First-principles data

When Cs3UCl8 [P63mc] is calculated with r2SCAN+U, the cell volume per atom is 35 A^3/atom.
We ran PBEsol+SOC on Zr2MgAl [Cmmm] (on the lattice of Zr2ZnAl) and found that its electronic density of states near the Fermi level (within about 0.2 eV) is 0.805 states/eV per atom.
We ran r²SCAN on Pa₂Pt₄BeSi₃ [P4̄m2, tetragonal] and found that its minimum Pt–Si interatomic distance is 2.35 angstrom, its minimum Pt–Be interatomic distance is 2.40 angstrom and its minimum Pa–Be interatomic distance is 3.13 angstrom.
When MgCdTe₂ [P4̄m2, tetragonal] (under an applied pressure of 0.5 GPa) is calculated with r²SCAN, the change in cell volume is -1.221 %.
When LiAuP₂ [Cc, monoclinic] is calculated with PBEsol, the cell volume per atom is 17 A^3/atom.
We ran r²SCAN on Pd2PtGe [Fmmm] and found that its optical reflectivity R at 450 nm is 56 %, its optical reflectivity R at 550 nm is 61 %, its optical reflectivity R at 633 nm is 61 % and its optical reflectivity R at 650 nm is 61 %.
When NaAgLiRhH6 [F-43m] is calculated with vdW-DF3-opt1, the cell volume per atom is 9 A^3/atom.
When barium zinc oxide [P3₁21, trigonal] is calculated with r²SCAN, the Kurtz–Perry effective second-harmonic generation coefficient d_KP is 3.24 pm/V, the maximum second-order NLO coefficient d for co-polarized fundamental and SH waves is 4.69 pm/V and the Miller's ratio is 0.136 pm/V.
We ran r²SCAN on Y₆NiSe₃S₂ [C2/m, monoclinic] and found that its real part of the dielectric function at 633 nm is 1.2 and its imaginary permittivity ε″ at 633 nm is 6.3.
We ran r²SCAN on MgAuO₂ [P1̄, triclinic] and found that its gold 5d occupation number per atom is 9.1, its centroid of the occupied Au 5d PDOS (E_VBM = 0) is -3.64 eV, its oxygen 2p occupation number per atom is 5.2 and its centroid of the occupied O 2p PDOS (E_VBM = 0) is -3.66 eV.
We ran WC on K3AsP2 [C2/c] (remark: doubtful) and found that its harmonic average of the effective mass of holes over crystal directions is 2.304 m_0.
We ran r²SCAN on Mg2Ag3Au4 [C2/m] and found that its Drude plasma frequency is 7.14 eV, its root mean square (RMS) electron velocity on the Fermi surface is 11.9 ×10⁵ m/s, its bulk resistivity × electron mean free path is 11.8 ×10⁻¹⁶ Ω m², its plasma frequency along the direction where it is lowest is 6.88 eV, its ω_p,max is 7.51 eV and its best-axis ρλ is 10.7 ×10⁻¹⁶ Ω m².
When Ba₂Rh₆SnAs [R3̄, rhombohedral] is calculated with r²SCAN, the modulus of rigidity (G) is 31.6 GPa, the Young's modulus is 86.6 GPa, the Poisson ratio is 0.37, the ρ is 8.57 g/cm³, the B is 113 GPa and the elastic anisotropy (universal index) is 1.5.
When Nb3S4 [C2/m] is calculated with HSE06, the calculated E_gap is 0.1 eV. Experimentally, Nb3S4 (P63/m) has a band gap of 0 eV (a metal, no gap).
We ran PBEsol on PbZnTe₂ [P4/mmm, tetragonal] and found that its electronic density of states near the Fermi level (within about 0.2 eV) is 0.417 states/eV per atom.
We ran r²SCAN on Ga₂AlNP₂ [Imm2, orthorhombic] (under an applied pressure of 2 GPa) (remark: without LO-TO splitting) and found that its ω_max(Γ) is 545 1/cm.
We ran r2SCAN with HSE06 band edges on a terbium-on-tantalum antisite defect (TbTa) in M-terbium orthotantalate (remark: further charges may be stable) and found that its photoluminescence linewidth at room temperature for recombination of a conduction-band electron with the defect in charge state -1 is 0.63 eV.
When a-Ge₄₂Se₅₈ (at.%) is calculated with r2SCAN+rVV10 (remark: a learned potential made the glass; this method failed its lab check; its conductivities tend to be low), the κ_AF at 600 K is 0.178 W/(m·K).
We ran r2SCAN+rVV10 on In2Te5 [Cmc21] and found that its cell volume per atom is 35 A^3/atom. Measurements on In2Te5 (C2/c) find a volume of 35.19 Å³/atom (diffraction).
When SmPt₄In [F4̄3m, cubic] is calculated with r²SCAN, the Sm 5d PDOS at E_F (states/eV/Sm atom) is 0.34, the Pt 5d PDOS at E_F (states/eV/Pt atom) is 0.44, the In 5s PDOS at E_F (states/eV/In atom) is 0.049 and the In 5p PDOS at E_F (states/eV/In atom) is 0.61.
When V₂FeRh [P4/mmm, tetragonal] is calculated with r²SCAN, the μ_V is 1.35 μ_B and the μ_Fe is -2.40 μ_B.
When BiSc₃Te₆ [Cm, monoclinic] is calculated with r2SCAN+rVV10, the ρ is 5.79 g/cm³, the energy relative to the most stable decomposition products is 20 meV atom⁻¹ and the cohesive energy E_c is 4.15 eV per atom.
When Zr₃Cu₄Ga₂ [C2/m, monoclinic] is calculated with r²SCAN, the cell volume per atom is 16 A^3/atom.
When magnesium-site copper (CuMg) in Li₂MgBr₄ [Cmmm, orthorhombic] (Δμ at the growth limit of lowest defect ΔH_f) is calculated with r2SCAN with HSE06 band edges, the ΔE_f(q = +1) with the Fermi energy at the VBM is 0.17 eV, the ΔE_f(q = 0) with the Fermi energy at the VBM is 1.15 eV, the ΔE_f(q = -1) with the Fermi energy at the VBM is 3.67 eV, the ΔE_f(q = -2) with the Fermi energy at the VBM is 9.87 eV and the ΔE_f(q = -3) with the Fermi energy at the VBM is 14.81 eV.